Task: estimate the r²SCAN+rVV10 result for TiCaN2 (space group P6_3/mmc).
Answer: formation energy from the elements -1.66 eV atom⁻¹

Q: What does r²SCAN+rVV10 give for InTl2Te2Se2 (space group P-4m2)?
A: The formation energy from the elements is -0.41 eV atom⁻¹.

Q: What does DFT-PBE give for MnP2O6 (space group I-42m)?
A: The formation energy from the elements is -2.00 eV atom⁻¹.

Task: estimate the HSE06+D3 result for NbRbSe2 (space group P6_3/mmc).
Answer: formation energy from the elements -1.19 eV atom⁻¹

Task: estimate the DFT (LDA) result for BAlN2 (space group P-4m2) (remark: doubtful: it includes the strain energy of another functional's geometry).
Answer: formation energy from the elements -1.37 eV atom⁻¹

Q: What does DFT-r2SCAN give for Ag3F2 (space group C2/m)?
A: The formation energy from the elements is -0.97 eV atom⁻¹.

Q: What does DFT-r2SCAN give for SnNiSc (space group Pnma)?
A: The formation energy from the elements is -0.65 eV atom⁻¹.

Q: What does r²SCAN+rVV10 give for HfSeS (space group P3m1)?
A: The formation energy from the elements is -1.67 eV atom⁻¹.

Q: What does DFT-PBEsol give for L12 Pd3Ti (space group Pm-3m)?
A: The formation energy from the elements is -0.68 eV atom⁻¹.
In the lab, Pd3Ti (P63/mmc) shows a formation enthalpy of -260 kJ/mol, or -0.6737 eV/atom (powder, direct synthesis calorimetry).

Q: What does DFT-HSE06 give for SrSm2BeO5 (space group C2221)?
A: The formation energy from the elements is -3.19 eV atom⁻¹.

Task: estimate the DFT-HSE06 result for AlFeSb2O8 (space group P2/m).
Answer: formation energy from the elements -1.84 eV atom⁻¹

Task: estimate the DFT-r2SCAN result for CuPaAs2 (space group P4/nmm).
Answer: formation energy from the elements -0.70 eV atom⁻¹